Computed values

Zr3O (P6_322) | r²SCAN | elastic shear modulus 61.2 GPa | elastic modulus 160 GPa | transverse contraction ratio 0.31 | ρ 6.70 g cm⁻³ | K 141 GPa | universal anisotropy 0.45
paraelectric SbSI (Pnma) | r²SCAN+rVV10 | elastic shear modulus 12 GPa | elastic modulus 31 GPa
Ba2Fe2OS2F2 (I4/mmm) | r²SCAN | elastic shear modulus 39.1 GPa | elastic modulus 99.9 GPa | transverse contraction ratio 0.28 | ρ 5.17 g cm⁻³ | K 73.5 GPa | universal anisotropy 0.22
Co2Ga3 (P-3m1) | r²SCAN | elastic shear modulus 76 GPa | elastic modulus 193 GPa
Sr3Te2S (P-3m1) | r²SCAN+rVV10 | elastic shear modulus 26.3 GPa | elastic modulus 65.1 GPa | transverse contraction ratio 0.24 | ρ 4.54 g cm⁻³ | K 41.2 GPa | universal anisotropy 0.74
FeIrPt6 (I4/mmm) | r²SCAN | elastic shear modulus 106 GPa | elastic modulus 282 GPa | transverse contraction ratio 0.33 | ρ 19.9 g cm⁻³ | K 269 GPa | universal anisotropy 0.31
Pt9AuAl2 (P4/mmm) | r²SCAN | elastic shear modulus 69.0 GPa | elastic modulus 189 GPa | transverse contraction ratio 0.37 | ρ 18.4 g cm⁻³ | K 241 GPa | universal anisotropy 0.44
CrZrTaO6 (P4_2nm) | r²SCAN+U | elastic shear modulus 106 GPa | elastic modulus 275 GPa | transverse contraction ratio 0.30 | ρ 6.72 g cm⁻³ | K 222 GPa | universal anisotropy 1.5
Ba2CuGa (R3m) | r²SCAN+rVV10 | elastic shear modulus 5.3 GPa | elastic modulus 14.2 GPa | transverse contraction ratio 0.34 | ρ 4.47 g cm⁻³ | K 14.2 GPa | universal anisotropy 3.6
LaPd2Ga5 (Immm) | r²SCAN | elastic shear modulus 40.1 GPa | elastic modulus 106 GPa | transverse contraction ratio 0.32 | ρ 7.87 g cm⁻³ | K 96.7 GPa | universal anisotropy 0.29
Zr2Ta3Ge4 (P21/c) | r²SCAN | elastic shear modulus 100 GPa | elastic modulus 252 GPa
BaAs (P-62m) | r²SCAN+rVV10 | elastic shear modulus 18.1 GPa | elastic modulus 46.9 GPa | transverse contraction ratio 0.29 | ρ 4.93 g cm⁻³ | K 37.9 GPa | universal anisotropy 0.24
C7H17NaO10 (P2_1) | r²SCAN+rVV10 | elastic shear modulus 10.0 GPa | elastic modulus 26.4 GPa | transverse contraction ratio 0.32 | ρ 1.69 g cm⁻³ | K 23.9 GPa | universal anisotropy 2.8
Li2SnS3 (C2/c) | r²SCAN | elastic shear modulus 33 GPa | elastic modulus 80 GPa
9R-BaSiO3 | r²SCAN | elastic shear modulus 95.4 GPa | elastic modulus 236 GPa | transverse contraction ratio 0.24 | ρ 5.98 g cm⁻³ | K 148 GPa | universal anisotropy 0.60 [expt.: BaSiO3 (orthorhombic, P212121): density = 4.399 g/cm³ (298 K)]
Tl-2212 (Tl2Ba2CaCu2O8) | r²SCAN | elastic shear modulus 38.0 GPa | elastic modulus 100 GPa | transverse contraction ratio 0.32 | ρ 7.07 g cm⁻³ | K 85.9 GPa | universal anisotropy 1.2 [expt.: density = 7.46 g/cm³ (2212, theoretical density of ideal crystal), bulk modulus = 120 GPa (adiabatic)]
Ni4(SeO3)2ClF3 (Pc) | r²SCAN | elastic shear modulus 46 GPa | elastic modulus 116 GPa
Ba3Sn2O7 (I4/mmm) | r²SCAN | elastic shear modulus 69 GPa | elastic modulus 174 GPa
Y5TaWO12 (P-1) | r²SCAN | elastic shear modulus 76 GPa | elastic modulus 198 GPa
GeTa2Te4 (Pnnm) | r²SCAN+rVV10 | elastic shear modulus 38 GPa | elastic modulus 95 GPa
Ca2RuO3(OH)3 (R3) | r²SCAN+rVV10 | elastic shear modulus 35 GPa | elastic modulus 90 GPa
LaY3Rh3PtSbTe3 (R3m) | r²SCAN+rVV10 | elastic shear modulus 45 GPa | elastic modulus 118 GPa
Sc5MgCo4 (P4/mmm) | r²SCAN | elastic shear modulus 53.2 GPa | elastic modulus 130 GPa | transverse contraction ratio 0.23 | ρ 4.67 g cm⁻³ | K 78.3 GPa | universal anisotropy 0.14
K2BaGd2O5 (R3m) | r²SCAN | elastic shear modulus 40 GPa | elastic modulus 103 GPa
C7H3NO4Pb (P2_1/c) | r²SCAN+rVV10 | elastic shear modulus 7.8 GPa | elastic modulus 21.2 GPa | transverse contraction ratio 0.36 | ρ 3.43 g cm⁻³ | K 21.8 GPa | universal anisotropy 2.7
YThBeAl2Si3 (P6_3mc) | r²SCAN | elastic shear modulus 62 GPa | elastic modulus 152 GPa
C20H18F4N2NiO6 (P-1) | r²SCAN+rVV10 | elastic shear modulus 5.8 GPa | elastic modulus 15.6 GPa | transverse contraction ratio 0.34 | ρ 1.71 g cm⁻³ | K 12.5 GPa | universal anisotropy 8.8
KVO2(SeO4)·3H2O (P2_1) | r²SCAN | elastic shear modulus 17.5 GPa | elastic modulus 44.1 GPa | transverse contraction ratio 0.26 | ρ 2.68 g cm⁻³ | K 27.7 GPa | universal anisotropy 1.7
TiNbV (P4/nmm) | r²SCAN | elastic shear modulus 35.2 GPa | elastic modulus 96.8 GPa | transverse contraction ratio 0.37 | ρ 6.39 g cm⁻³ | K 127 GPa | universal anisotropy 1.3 [expt.: TiNbV (alloy, Im-3m): shear modulus = 35.8 GPa (Hill average of constants from in-situ neutron diffraction), Young's modulus = 97.4 GPa (Hill average of constants from in-situ neutron diffraction), Poisson's ratio = 0.36 (Hill average of constants from in-situ neutron diffraction)]
Ca2Zn7In (P-4m2) | r²SCAN | elastic shear modulus 22.5 GPa | elastic modulus 60.1 GPa | transverse contraction ratio 0.33 | ρ 5.56 g cm⁻³ | K 60.1 GPa | universal anisotropy 0.89
BaPtV2O8 (P-3) | r²SCAN | elastic shear modulus 32.1 GPa | elastic modulus 76.6 GPa | transverse contraction ratio 0.19 | ρ 5.39 g cm⁻³ | K 40.7 GPa | universal anisotropy 0.79
CrNb14O15 (Pmmm) | r²SCAN | elastic shear modulus 152 GPa | elastic modulus 380 GPa